europium(II) hydride in Pnma, at T = 300 K
functional: r2SCAN
lattice thermal conductivity along the a axis: 7.8 W/m-K
lattice thermal conductivity κl in the b direction: 8.8 W/m-K
κph ∥ c: 8.1 W/m-K

ZnBeSe2 in I-42d, at 600 K
functional: r2SCAN
lattice thermal conductivity along the a axis: 7.9 W/m-K
lattice thermal conductivity κl in the b direction: 7.9 W/m-K
κph ∥ c: 8.0 W/m-K

SnRuSbO6 in P42nm, at 600 K
functional: r2SCAN
lattice thermal conductivity along the a axis: 13 W/m-K
lattice thermal conductivity κl in the b direction: 13 W/m-K
κph ∥ c: 17 W/m-K

silver metaborate in I-42d, at T = 600 K
functional: r2SCAN
phonon thermal conductivity: 4.4 W/m-K
lattice contribution to thermal conductivity in the isotopically pure limit: 4.5 W/m-K
lattice thermal conductivity of a polycrystal with 100 nm grains: 3.8 W/m-K
lattice component of thermal diffusivity: 1.1 mm²/s
isochoric heat capacity Cv: 3.94 MJ/(m³ K)
heat-capacity-weighted mean anharmonic linewidth relative to frequency (%): 4.6

delta-FeAl3Si2 in Pbcn, at T = 600 K
functional: r2SCAN
remark: metallic, and in good metals electrons carry most of the heat; by r2SCAN, their part is 9.9 W/(m K) at 300 K; the lattice part leaves out scattering by electrons, so may be too high
lattice thermal conductivity along the a axis: 3.2 W/m-K
lattice thermal conductivity κl in the b direction: 3.1 W/m-K
κph ∥ c: 3.1 W/m-K

Y2ZrS5 in Pnma, at T = 600 K
functional: r2SCAN
lattice thermal conductivity along the a axis: 1.5 W/m-K
lattice thermal conductivity κl in the b direction: 2.0 W/m-K
κph ∥ c: 1.9 W/m-K

TlSbP2S6 in P21, at T = 300 K
functional: r2SCAN+rVV10
phonon thermal conductivity: 0.56 W/m-K
lattice contribution to thermal conductivity in the isotopically pure limit: 0.56 W/m-K
lattice thermal conductivity of a polycrystal with 100 nm grains: 0.44 W/m-K
lattice component of thermal diffusivity: 0.38 mm²/s
isochoric heat capacity Cv: 1.49 MJ/(m³ K)
heat-capacity-weighted mean anharmonic linewidth relative to frequency (%): 3.9

AgNi2TeO6 in P1, at T = 600 K
functional: r2SCAN+U
phonon thermal conductivity: 2.7 W/m-K
lattice contribution to thermal conductivity in the isotopically pure limit: 2.7 W/m-K
lattice thermal conductivity of a polycrystal with 100 nm grains: 2.1 W/m-K
lattice component of thermal diffusivity: 0.79 mm²/s
isochoric heat capacity Cv: 3.42 MJ/(m³ K)
heat-capacity-weighted mean anharmonic linewidth relative to frequency (%): 4.9

YSbS3 in P21/m, at 600 K
functional: r2SCAN+rVV10
lattice thermal conductivity along the a axis: 1.7 W/m-K
lattice thermal conductivity κl in the b direction: 2.6 W/m-K
κph ∥ c: 1.3 W/m-K

Ag2As2Se5 in C2/m, at T = 300 K
functional: r2SCAN+rVV10
remark: metallic, and in good metals electrons carry most of the heat; the lattice part leaves out scattering by electrons, so may be too high
phonon thermal conductivity: 0.93 W/m-K
lattice contribution to thermal conductivity in the isotopically pure limit: 0.94 W/m-K
lattice thermal conductivity of a polycrystal with 100 nm grains: 0.80 W/m-K
lattice component of thermal diffusivity: 0.60 mm²/s
isochoric heat capacity Cv: 1.56 MJ/(m³ K)
heat-capacity-weighted mean anharmonic linewidth relative to frequency (%): 5.7

itsiite (Ba2CaSi4B2O14), at T = 300 K
functional: r2SCAN
lattice thermal conductivity along the a axis: 1.9 W/m-K
lattice thermal conductivity κl in the b direction: 1.9 W/m-K

Mg3NF3 in Pm-3m, at T = 600 K
functional: r2SCAN
phonon thermal conductivity: 8.6 W/m-K
lattice contribution to thermal conductivity in the isotopically pure limit: 8.7 W/m-K
lattice thermal conductivity of a polycrystal with 100 nm grains: 6.2 W/m-K
lattice component of thermal diffusivity: 2.4 mm²/s
isochoric heat capacity Cv: 3.66 MJ/(m³ K)
heat-capacity-weighted mean anharmonic linewidth relative to frequency (%): 5.1

ilmenite-type magnesium metastannate in R-3, at T = 300 K
functional: r2SCAN
phonon thermal conductivity: 14 W/m-K
lattice contribution to thermal conductivity in the isotopically pure limit: 14 W/m-K
lattice thermal conductivity of a polycrystal with 100 nm grains: 7.0 W/m-K
lattice component of thermal diffusivity: 5.0 mm²/s
isochoric heat capacity Cv: 2.74 MJ/(m³ K)
heat-capacity-weighted mean anharmonic linewidth relative to frequency (%): 1.2
observed: MgSnO3 (phase not stated): thermal conductivity 0.0761 W/(cm K) (317.3 K, bulk density 5.18 g/cm3, water absorption 0.26%)

dreyerite (BVO), at T = 300 K
functional: r2SCAN
lattice thermal conductivity along the a axis: 1.6 W/m-K
lattice thermal conductivity κl in the b direction: 1.6 W/m-K
κph ∥ c: 2.4 W/m-K
observed: BiVO4 (C2/c): thermal conductivity 1.74 W/(m K) (polycrystal, 96% dense, 295 K, laser flash diffusivity with DSC heat capacity)

CaMgSn in P-62m, at 600 K
functional: r2SCAN
phonon thermal conductivity: 1.7 W/m-K
lattice contribution to thermal conductivity in the isotopically pure limit: 1.7 W/m-K
lattice thermal conductivity of a polycrystal with 100 nm grains: 1.3 W/m-K
lattice component of thermal diffusivity: 1.1 mm²/s
isochoric heat capacity Cv: 1.53 MJ/(m³ K)
heat-capacity-weighted mean anharmonic linewidth relative to frequency (%): 2.7

scheelite-type praseodymium(III) arsenate, at T = 300 K
functional: r2SCAN
lattice thermal conductivity along the a axis: 9.1 W/m-K
lattice thermal conductivity κl in the b direction: 9.1 W/m-K
κph ∥ c: 6.6 W/m-K

Li2CoGeS4 in Pc, at T = 600 K
functional: r2SCAN
lattice thermal conductivity along the a axis: 4.7 W/m-K
lattice thermal conductivity κl in the b direction: 4.2 W/m-K
κph ∥ c: 4.2 W/m-K

barium orthovanadate in R-3m, at T = 300 K
functional: r2SCAN
phonon thermal conductivity: 1.0 W/m-K
lattice contribution to thermal conductivity in the isotopically pure limit: 1.0 W/m-K
lattice thermal conductivity of a polycrystal with 100 nm grains: 0.95 W/m-K
lattice component of thermal diffusivity: 0.50 mm²/s
isochoric heat capacity Cv: 2.04 MJ/(m³ K)
heat-capacity-weighted mean anharmonic linewidth relative to frequency (%): 7.9

dibarium trisilicate in P21/c, at T = 300 K
functional: r2SCAN
phonon thermal conductivity: 1.6 W/m-K
lattice contribution to thermal conductivity in the isotopically pure limit: 1.6 W/m-K
lattice thermal conductivity of a polycrystal with 100 nm grains: 1.4 W/m-K
lattice component of thermal diffusivity: 0.89 mm²/s
isochoric heat capacity Cv: 1.79 MJ/(m³ K)
heat-capacity-weighted mean anharmonic linewidth relative to frequency (%): 3.0

ThSnI6 in P-31c, at T = 300 K
functional: r2SCAN+rVV10
lattice thermal conductivity along the a axis: 0.35 W/m-K
lattice thermal conductivity κl in the b direction: 0.35 W/m-K
κph ∥ c: 0.49 W/m-K

La6Sb4O12Te3 in Fd-3m, at T = 600 K
functional: r2SCAN
phonon thermal conductivity: 1.5 W/m-K
lattice contribution to thermal conductivity in the isotopically pure limit: 1.5 W/m-K
lattice thermal conductivity of a polycrystal with 100 nm grains: 1.1 W/m-K
lattice component of thermal diffusivity: 0.71 mm²/s
isochoric heat capacity Cv: 2.05 MJ/(m³ K)
heat-capacity-weighted mean anharmonic linewidth relative to frequency (%): 5.3

AgRhGeS4 in Imma, at T = 600 K
functional: r2SCAN
phonon thermal conductivity: 2.4 W/m-K
lattice contribution to thermal conductivity in the isotopically pure limit: 2.5 W/m-K
lattice thermal conductivity of a polycrystal with 100 nm grains: 1.7 W/m-K
lattice component of thermal diffusivity: 1.1 mm²/s
isochoric heat capacity Cv: 2.14 MJ/(m³ K)
heat-capacity-weighted mean anharmonic linewidth relative to frequency (%): 2.9

indium monosulfide in R-3m, at T = 600 K
functional: r2SCAN+rVV10
lattice thermal conductivity along the a axis: 6.0 W/m-K
lattice thermal conductivity κl in the b direction: 6.0 W/m-K
κph ∥ c: 0.99 W/m-K

CaRuO4 in I41/amd, at T = 300 K
functional: r2SCAN
lattice thermal conductivity along the a axis: 2.5 W/m-K
lattice thermal conductivity κl in the b direction: 2.5 W/m-K
κph ∥ c: 3.5 W/m-K